Crystal; Space group; Case; Functional; Remark; Result; experiment
In2TeSe; -; neutral In vacancy (next to 1 In and 3 Te) in a sheet, 36-atom cell, from the pure elements; TM; doubtful: it includes the strain energy of another functional's geometry; formation energy 2.08 eV; -
triclinic (NH₃OH)C₃H₂O₂N₉; P1, no. 1; -; r2SCAN+rVV10 shifted to the HSE06 gap; -; "refractive index at 589 nm (at 41° from a) 1.52; refractive index at 589 nm (at 52° from a) 2.07; refractive index at 589 nm (at 45° from b) 2.66"; -
trigonal Zn₆PdCa₂; P-3m1, no. 164; -; DFT (r2SCAN); -; "field gradient Vzz (Ca) 0.69 ×10²¹ V/m²; field gradient's asymmetry (Ca) 0.00; quadrupole coupling size (Ca) 0.685 MHz; highest NQR line (Ca) 0.147 MHz; field gradient Vzz (Pd) -0.33 ×10²¹ V/m²; field gradient's asymmetry (Pd) 0.00"; -
CaMgCo2Si2; P-3m1; at 6 GPa; DFT (r2SCAN); -; change in volume -5.841 %; -
W2Co3PtNi2; Pmm2; on the lattice of Fe2Co3PtNi2; PBEsol+DMFT; -; "largest lasting moment of a d shell in the paramagnet 0.114 μB; largest instantaneous moment of a d shell 1.448 μB; mass enhancement of the quasiparticles 1.199"; -
orthorhombic ZnSb; -; -; AM05; -; bulk modulus 54 GPa; bulk modulus = 54.75 GPa (single crystal, 300 K, Hill average of ultrasonic elastic constants)
tetragonal IrTbSi₃; I4mm, no. 107; -; DFT (r2SCAN); -; "nearest neighbours (Ir–Si) 2.32 Å; nearest neighbours (Tb–Si) 3.06 Å"; -
C8H6N2O; P21/c; -; r2SCAN+rVV10; -; "energy above hull 366 meV/atom; cohesive energy 5.14 eV/atom; density 1.44 g/cm³"; -
monoclinic GaNi₄Mn; C2/m, no. 12; -; DFT (r2SCAN); -; "field gradient Vzz (Mn) -1.72 ×10²¹ V/m²; field gradient's asymmetry (Mn) 0.81; quadrupole coupling size (Mn) 13.8 MHz; highest NQR line (Mn) 3.75 MHz; field gradient Vzz (Ga) -0.92 ×10²¹ V/m²; field gradient's asymmetry (Ga) 0.10"; -
tetragonal V₂TaZrGe₂; P4mm, no. 99; -; DFT (r2SCAN); -; "field gradient Vzz (Zr) -3.33 ×10²¹ V/m²; field gradient's asymmetry (Zr) 0.00; quadrupole coupling size (Zr) 14.2 MHz; highest NQR line (Zr) 4.25 MHz; field gradient Vzz (Ta) -15.2 ×10²¹ V/m²; field gradient's asymmetry (Ta) 0.00"; -
orthorhombic PtCa₂B₁₀; Pbam, no. 55; -; DFT (r2SCAN); -; "plasma frequency 1.18 eV; rms Fermi velocity 3.63 ×10⁵ m/s; resistivity times mean free path 135 ×10⁻¹⁶ Ω m²; lowest plasma frequency 0.79 eV; highest plasma frequency 1.47 eV; resistivity times mean free path along best axis 92.0 ×10⁻¹⁶ Ω m²"; -
Nb5Ir4Pt; P4/mmm; -; DFT (r2SCAN); -; "plasma frequency 6.73 eV; rms Fermi velocity 6.13 ×10⁵ m/s; resistivity times mean free path 7.02 ×10⁻¹⁶ Ω m²; lowest plasma frequency 5.58 eV; highest plasma frequency 7.24 eV; resistivity times mean free path along best axis 5.98 ×10⁻¹⁶ Ω m²"; -
Y2Ag6Al; P-3m1; -; DFT (r2SCAN); -; "permittivity at 633 nm (ε1) -16; permittivity at 633 nm (ε2) 11"; -
Sc4O5; I4/m; spin-orbit: if heavy; r2SCAN with the coupling to phonons; -; Sommerfeld coefficient γ in r2SCAN, with any correction for spin-orbit coupling 10.30 mJ/(mol K²); -
monoclinic P₃N₅; P2₁/c, no. 14; -; DFT (r2SCAN); -; "shear modulus 86 GPa; Young's modulus 195 GPa"; -
orthorhombic Bi₂Ba₃; Pnma, no. 62; temperature: 300, bands: hse06, carriers: holes, doping: 19; phonons at Γ and the response to a field (r2SCAN+rVV10); -; "static permittivity, as AMSET was given it 17.9; polar phonon's effective energy 13 meV"; -